Computed values

formula  space group  system  theory  remark  result  expt.
B-Ho2O3  -  -  HSE06  -  volume 13.4 Å³ per atom  Ho2O3 (Ia-3): volume 14.80 Å³/atom (diffraction)
CsSbF6  R-3  -  PBE  -  theoretical least direct gap 5.04 eV  -
ordered Hf0.25Ti0.75O2  P2/m, No. 10  -  PBEsol  -  lattice constant a 4.639 Å; lattice constant b 3.019 Å; lattice constant c 9.286 Å; density 5.746 g/cm³; mean distance to the nearest neighbour 1.970 Å; β of the conventional cell 90.12 °  -
L12 TiPd3  Pm-3m  +1.6% uniaxial strain along [001]  PBEsol  -  mean Fermi velocity 2.526 10⁵ m/s; Drude plasma energy (mean over directions) 2.613 eV; Drude plasma energy (in the basal plane) 2.575 eV; Drude plasma energy (along c) 2.688 eV; resistivity times mean free path, ρλ (mean over directions) 32.12 10⁻¹⁶ Ω m²; resistivity times mean free path, ρλ (in the basal plane) 32.31 10⁻¹⁶ Ω m²  -
YGaN2  P3m1, No. 156  -  PET-OMat-S (machine-learned potential)  -  elastic constant C44 27.09 GPa; Poisson's ratio (Hill average) 0.376; longitudinal speed of sound in a polycrystal 5.670 km/s; transverse speed of sound in a polycrystal 2.527 km/s; elastic Debye temperature 343.0 K  -
TiSnO3Te  R-3, No. 148  -  r2SCAN  -  energy of formation -1.97 eV per atom  -
P  I4/mcm, No. 140  -  r2SCAN+rVV10  -  net moment 0.00 μB per atom  -
ordered Mg0.5Hg0.5Se  P-4m2, No. 115  lattice fixed to that of MgCdSe2  PBEsol  -  theoretical band gap 0.58 eV  -
WMnB  Pnma, No. 62  -  PBE  -  net moment 0.50 μB per atom  -
CdSb(001) slab  Pbca, No. 61  film 13.1 angstroms in thickness  LDA  -  surface electron affinity 4.26 eV  -
Li2Ba2TeO6  R-3m, No. 166  -  HSE06  -  net moment 0.00 μB per atom  -
LiScO2  R-3m, No. 166  -  r2SCAN  -  density 3.44 g/cm³; cohesive energy 6.03 eV/atom  -
TaNbIr2  P4/mmm  -0.8% biaxial strain in the (001) plane  PBEsol  -  lowest optical phonon at the zone centre (negative if imaginary) 93.16 cm⁻¹  -
CoCuAl2  Fm-3m  -  r2SCAN  -  resistivity at 300 K 10.0 μΩ cm  -
K2O  R-3m, No. 166  -  rev-vdW-DF2  -  volume 24.5 Å³ per atom  K2O (Fm-3m): volume 22.22 Å³/atom (diffraction)
Y3Al  Pm-3m, No. 221  -  PBE  -  theoretical band gap 0.00 eV  -
ordered Sn0.2Si0.1Ge0.7C  C2, No. 5  [100], [001] shear strain component = +1.5%  PBE  -  hole mass (harmonic mean over directions) 0.368 m_e; energy relative to the unstrained cell 1.527 meV/atom; shear stress 2.535 GPa  -
Th(SO4)(TeO3)  P2_1/c, No. 14  -  r2SCAN  -  density 5.72 g/cm³; energy above competing phases -29 meV/atom; cohesive energy 5.33 eV/atom  -
MnSbO4  I4_1md, No. 109  -  HSE06  -  theoretical least direct gap 0.94 eV  -
Na2SrPb  P6_3/mmc, No. 194  -  r2SCAN  -  density 3.97 g/cm³; energy above competing phases 63 meV/atom; cohesive energy 2.04 eV/atom; states at Fermi level 0.02 per eV per atom  -
cubic BaF2  Fm-3m  -  PET-OMat-S (machine-learned potential)  without LO-TO splitting  top optical phonon 235 cm⁻¹  highest zone-centre phonon 240.9 cm⁻¹ (fluorite, single crystal, 300 K, Raman spectroscopy)
La3CuCl3  Pm-3m, No. 221  -  PBEsol  -  resistivity at 300 K of a square wire 8 nm wide 148.1 μΩ cm  -
LaPt5  P6/mmm  -  r2SCAN, from the Fermi surface  -  mean plasma frequency 4.93 eV  -
WBeB  P-6m2, No. 187  spin-paired calculation  PBE  -  density 12.06 g/cm³; cohesive energy 6.41 eV/atom; states at Fermi level 0.26 per eV per atom  -
LaNi2B2C  I4/mmm  -  PET-OMat-S (machine-learned potential)  -  energy of formation -0.46 eV per atom  -
PtRhTe2  R3m, No. 160  -  r2SCAN+rVV10  -  energy of formation -0.27 eV per atom  -
Lu2ReOs3  P63/mmc  no spin  r2SCAN  -  volume 17.4 Å³ per atom  -
La6Pd7Bi6  C222, No. 21  -  r2SCAN  -  net moment 0.00 μB per atom  -
NaZnSb  Pnma, No. 62  -  r2SCAN  -  energy of formation -0.42 eV per atom  -
Li2PO2N  Cmc2_1, No. 36  -  r2SCAN  -  net moment 0.00 μB per atom  -
ZnAl2Sb2I2  P-4m2, No. 115  -  r2SCAN+D4  -  volume 32.9 Å³ per atom  -
CoMnAsO6  P4_2nm, No. 102  -  PBE  -  density 5.65 g/cm³; energy above competing phases 2 meV/atom; cohesive energy 4.66 eV/atom  -